First-principles data

When the (111) face of Zr2MoSi2 (P4/mbm) is calculated with r2SCAN meta-GGA, the surface energy γ is 2.3 J m⁻².

When GdErB3C2 (Amm2) (superlattice period 1 + 1) is calculated with HSE06 hybrid DFT, the electronic density of states near the Fermi level (within about 0.4 eV) is 0.219 states/eV per atom, the spin polarisation near the Fermi level is 5.07 % and the largest local magnetic moment (spin contribution) is 6.976 μ_B.

We ran r²SCAN+rVV10 on a SnO2(101) (P42/mnm)/LiRhO2(10-14) (R-3m) stack and found that its W_sep is 1.74 J m⁻², its shortest distance across the interface is 1.86 Å and its interface dipole is 1.67 eV.

We ran HSE06 hybrid DFT on a S vacancy defect (VS) in CaAgScS3 (P21/m) (Wyckoff 2e, x = 0.69, y = 0.25, z = 0.96) (remark: further charges may be stable; From another starting structure this defect rearranged the whole cell, so a lower form exists, its energies are upper limits, and its levels may be wrong) and found that its (+2/0) CTL above the VBM is 0.30 eV and its (+2/0) CTL below the CBM is 1.26 eV.

When PbLuO2 (R-3m) is calculated with r2SCAN meta-GGA, the net magnetization is 0.0 Bohr magnetons per atom.

We ran r2SCAN meta-GGA on AgZn4Al2 (R-3m) and found that its Ag-4d N(EF) per eV per Ag atom is 0.040, its Zn-3d N(EF) per eV per Zn atom is 0.007 and its Al-3p N(EF) per eV per Al atom is 0.29.

We ran r2SCAN meta-GGA on PrIrP (I41md) and found that its product of resistivity and electron mean free path along the least favourable axis is 22.7 ×10⁻¹⁶ Ω m².

When AuIrS2 (P63/mmc) (at T = 300 K) is calculated with r2SCAN meta-GGA, the 50% quantile of the κL-weighted phonon frequency distribution is 52 cm^-1 and the 90% quantile of the κL-weighted phonon frequency distribution is 132 cm^-1.

When Mg2Zn2S3Te (Pmmm) is calculated with r2SCAN meta-GGA, the electronic density of states near the Fermi level (within about 0.2 eV) is 0.089 states/eV per atom.

When MgZn3Se4 (I-42m) is calculated with r2SCAN meta-GGA, the volume is 24 Å³ per atom.

We ran WC on YPdGa2 (R-3m) and found that its formation enthalpy is -0.7 eV/atom.

We ran GW (G₀W₀@HSE06) on Al3GaO4 (P1) (+1.2% uniaxial strain along [001]) and found that its calculated band gap is 4.4 eV.

When (NO)(BrF4) (I4cm) is calculated with r²SCAN+rVV10, the electron band mass is 3.40 m₀.

When Fe3Si2O8 (P21/c) is calculated with r²SCAN+U, the net magnetization is 0.0 Bohr magnetons per atom.

When rutile GeO2 (P42/mnm) is calculated with PET-OMat-S (machine-learned potential), the volume is 10 Å³ per atom. In the lab, it shows a volume of 9.20 Å³/atom (diffraction).

When Nb8Ru (I4/mmm) is calculated with r2SCAN meta-GGA, the formation enthalpy is -0.1 eV/atom.

When NbAs (P-6m2) is calculated with r2SCAN meta-GGA, the formation enthalpy is -0.8 eV/atom.

When a-Si0.63Al0.37O0.851N0.642 is calculated with r2SCAN meta-GGA (remark: a learned potential made the glass), the static relative permittivity is 7.431.

When the interface of Cd0.4375Zn0.5625S with MgSe0.0625S0.9375 (substrate: GaAs(001)) is calculated with HSE06 + SOC, the conduction band offset (second layer relative to the first layer) is 0.922 eV, the valence band offset (first layer relative to the second layer) is 0.830 eV, the calculated band gap Eg of the first layer is 2.596 eV and the calculated band gap Eg of the second layer is 4.348 eV.

We ran HSE06 hybrid DFT on Ba2Zn2PAsO (Cm) and found that its volume is 22 Å³ per atom.

We ran optB88-vdW on Au2SnGeTe4 (Fmm2) and found that its calculated band gap is 0.0 eV.

We ran r²SCAN with HSE06 band edges on Ga on Ge's site in TlAlGeS3 (P21/m) (in the growth that favours it most) and found that its defect formation energy ΔHD,q (q = -1, EF = EV) is 1.26 eV.

We ran r²SCAN with HSE06 band edges on a film of ReB2 on c-BN(110) (remark: this method failed its lab check) and found that its ΦBn is 3.09 eV and its ΦBp is 2.69 eV.

We ran r2SCAN meta-GGA on MgNb4Ru5 (P4/mmm) and found that its volume is 16 Å³ per atom.

We ran r2SCAN meta-GGA on MgMn2Pd9 (P4/mmm) and found that its average Bader volume of Mg is 5.4 Å^3, its average Bader volume of Mn is 10.8 Å^3 and its average Bader volume of Pd is 17.0 Å^3.

We ran r²SCAN + SOC on Sb4Se3 (R-3m) (remark: The undoped crystal's own electrons and holes change the coefficient by 10 μV/K or more up to 10²⁰ per cm³ at 300 K, up to 10²⁰ at 600 K and up to 10²⁰ at 900 K, and the second set's often at heavier doping and lower temperature too. Those values, of which some even have their sign reversed, hang on the overlap, and on giving electrons and holes the same relaxation time. r2SCAN can close a real gap. HSE06 gives these bands no gap) and found that its intrinsic electrical conductivity in the a direction divided by the relaxation time at room temperature is 28 ×10¹⁸ per Ω m s, its intrinsic electrical conductivity in the a direction divided by the relaxation time at 600 K is 27 ×10¹⁸ per Ω m s and its intrinsic electrical conductivity in the a direction divided by the relaxation time at 900 K is 28 ×10¹⁸ per Ω m s.

When Y5Cu2Al (I4/mcm) is calculated with r2SCAN meta-GGA, the formation enthalpy is -0.2 eV/atom.

When benitoite-type TlGe3TaO9 is calculated with r2SCAN meta-GGA, the bulk modulus K is 76 GPa.

We ran r²SCAN with HSE06 band edges on interstitial H in La2Zn2O5 (Pnma) (in the growth that favours it most) and found that its formation energy (EF = Eg/2) is 1.20 eV.

When BaMg5Si3 (Cmcm) (at T = 300 K) is calculated with r2SCAN meta-GGA, the median heat-carrier MFP is 9.3 nm, the median heat-carrier speed is 2.5 km s⁻¹ and the median phonon lifetime (heat-carrying modes) is 5.5 ps.

When CoRu (Pmma) (double counting: fixed, bands: pbesol, kelvin: 600) is calculated with PBEsol+DMFT at 600 K with a fixed double counting, paramagnetic, with an assumed rate for phonons (remark: with mostly assumed scattering), the electrical resistivity ρ of the paramagnetic phase at 600 K from DMFT is 25 uOhm cm and the paramagnetic DMFT Seebeck coefficient at 600 K is 8 μV/K.

When SnSe (tin(II) selenide) (Cmcm) is calculated with HSE06+D3, the net magnetization is 0.0 Bohr magnetons per atom.